Formula & Symmetry & Case & Theory & Remark & Result & measured \\
\hline
InCr$_5$S$_8$ & P1 & - & DFT-r2SCAN & - & distance to the next valence band of its spin 0.01 eV & - \\
K2Mg2SbBi & P4mm & - & r2SCAN+rVV10 & - & mean electron mass 0.13 electron masses & - \\
CdWS$_4$ & I4$_1$/a & - & vdW-DF2 & doubtful: it relaxed to a cell whose proportions differ from the given one's by over 8%; without LO-TO splitting & top optical phonon 444 cm⁻¹ & - \\
film of Ni$_3$Si on GaN (10-10) & - & - & r2SCAN with HSE06 band edges & this method failed its lab check & electron barrier 1.12 eV; hole barrier 2.03 eV & - \\
alpha-Al2O3 & R-3c & C on Al's site next to N on O's site & PBE0 & the host may rearrange around C_Al(-2) & binding energy (positive if they attract) (C_Al(-2) + N_O(-1) → C_Al–N_O(-3)) 0.92 eV & - \\
alpha-scandium & - & - & HISS & - & density of states within about 0.4 eV of the Fermi level 1.438 states/eV per atom & - \\
Al$_7$BN$_8$ & Cm & Mg$_\text{i}$ defect & r2SCAN with HSE06 band edges & - & zero phonon line (hole capture at charge +1) 2.93 eV; mean phonon energy (hole capture at charge +1) 85 meV & - \\
pyrite-type platinum(IV) oxide & - & - & DFT-HSE06 & - & calculated band gap 1.25 eV & PtO2 (P-3m1): band gap 1.3 eV (film, optical) \\
LaZnAl & Imm2 & biaxially strained by -1% in the (001) plane & DFT-HSE06 & - & density of states within about 0.2 eV of the Fermi level 0.385 states/eV per atom; energy relative to the unstrained cell 1.924 meV/atom; mean in-plane stress, positive in tension -1.261 GPa & - \\
Ag2NiO3 & Cm & (13-1) surface, no spin & DFT-r2SCAN & may be polar & surface energy 0.59 J/m² & - \\
Mg$_6$IrTl$_2$ & P-62m & - & DFT-r2SCAN & - & net moment 0.00 μB per atom & - \\
YbCl2 & Pbca & - & HSE06+D3 & - & calculated band gap 3.55 eV & - \\
SnCdSe$_2$ & P-4m2 & - & SCAN & doubtful: it includes the strain energy of another functional's geometry & energy of formation -0.37 eV per atom & - \\
silicon dioxide (SiO$_2$) & C222$_1$ & under 6 GPa pressure & DFT (LDA) & - & calculated smallest direct gap 5.762 eV & SiO2 (P42/mnm) at ambient pressure: optical gap 8.75 eV (single crystal, 290 K, optical absorption threshold) \\
Ba3MgTe2S3 & P63/m & - & DFT-HSE06 & - & calculated least direct gap 1.39 eV & - \\
TaCo$_2$B$_4$ & Immm & - & DFT-r2SCAN & - & density of states within about 0.2 eV of the Fermi level 0.246 states/eV per atom; shear modulus (Hill average) 213.8 GPa; Young's modulus (Hill average) 522.4 GPa; Poisson's ratio (Hill average) 0.222; longitudinal speed of sound in a polycrystal 7.842 km/s; transverse speed of sound in a polycrystal 4.689 km/s & - \\
SrLaO2Br & Cmcm & - & Boltzmann equation in r2SCAN & - & share of the lattice thermal conductivity that is tunnelling between modes at 300 K by the Boltzmann equation in r2SCAN 9.95 %; ratio of the best direction's lattice thermal conductivity to the worst's at 300 K by the Boltzmann equation in r2SCAN 5.70; lattice thermal conductivity in its worst direction at 300 K by the Boltzmann equation in r2SCAN 0.48 W/(m K); mean width of the phonons, as a share of their frequency, at 300 K by the Boltzmann equation in r2SCAN 7.19 %; mean lattice thermal conductivity at 300 K by the Boltzmann equation in r2SCAN 1.76 W/(m K) & - \\
Mn$_2$Ni$_9$Al & P4/mmm & - & DFT-r2SCAN & - & colour CIELAB (L*) 83; colour CIELAB (a*) -1; colour CIELAB (b*) 2; colour CIELAB (C*) 3 & - \\
P4/mmm PdHg(110) on P6/mmm ThIr5(10-10) & - & - & r2SCAN+rVV10 & - & work of separation 2.83 J/m²; shortest distance across 2.61 Å; contact potential 0.98 eV & - \\
calcium chlorite (Ca(ClO$_2$)$_2$) & Ccce & 300 K & r2SCAN+rVV10 & - & lattice thermal conductivity within one 100 nm grain (a) 4.9 W/(m K); lattice thermal conductivity within one 100 nm grain (b) 0.94 W/(m K); lattice thermal conductivity within one 100 nm grain (c) 4.1 W/(m K) & - \\
zirconium germanate (ZrGeO$_4$) & Cmmm & biaxially strained by -2.25% in the (010) plane & DFT-HSE06 & - & calculated band gap 3.34 eV & - \\
K$_3$Np$_3$HfS$_8$ & R-3m & - & r2SCAN+rVV10 & - & effective density of valence states at 300 K 5.7e+19 per cm³; distance to the next valence band of its spin 0.00 eV; distance to the valence top of the other spin 2.16 eV & - \\
tin(IV) sulfide (SnS$_2$) & R-3m & Ni$_\text{Sn}$ defect, 6c lattice site at (0, 0, 0.44) in reduced coordinates & r2SCAN+rVV10 with HSE06 band edges & further charges may be stable & transition level above valence band (0/-1) 1.73 eV; transition level below conduction band (0/-1) 0.54 eV & - \\
triclinic CuWO4 & P-1 & - & DFT (LDA) & not the ground state & calculated band gap 0.00 eV & band gap 2.3 eV \\
BaCa$_3$Te$_4$ & Pm-3m & - & DFT-PBEsol & - & static permittivity 16.1 & - \\
(001) Cu$_3$Nb$_2$O$_8$ surface & P-1 & 5.8 Å thick film & DFT-r2SCAN & not the ground state & mean distance to the nearest neighbour 1.850 Å; distance between the film's outermost nuclei 5.017 Å; shortest distance between two atoms 1.820 Å & - \\
Cd$_3$In$_4$Cl$_{10}$ & I4/mmm & - & r2SCAN+rVV10 & - & energy above hull 61 meV/atom; cohesive energy 2.81 eV/atom; density 4.03 g/cm³ & - \\
BaSrF$_4$ & R-3m & - & r2SCAN+SOC & - & r2SCAN gap with the coupling 7.31 eV & - \\
Sr2MgIn3 & Cm & - & DFT-r2SCAN & - & electrons per atom (filled shells, In 5s) 1.3; band centre from the Fermi level (filled shells, In 5s) -5.52 eV; electrons per atom (filled shells, In 5p) 2.8; band centre from the Fermi level (filled shells, In 5p) -1.86 eV & - \\
Y$_3$AlSb$_4$ & R3m & - & MS-PBEl & - & calculated smallest direct gap 1.222 eV & - \\
Ge$_3$Si & Pmma & - & DFT-r2SCAN & - & lowest optical phonon at the zone centre (negative if imaginary) 75.83 cm⁻¹ & - \\
interface between crystalline Hf$_3$Au and amorphous Al$_2$O$_3$ & - & - & r2SCAN with HSE06 band edges & a learned potential made the glass; doubtful & hole barrier 4.677 eV & - \\